Measured properties

Task: give the experimental result for BaDy2CoO5 (Immm, 18 atoms per cell, diffraction).
Answer: cell volume V 250.7 Å³, or 13.93 Å³ per atom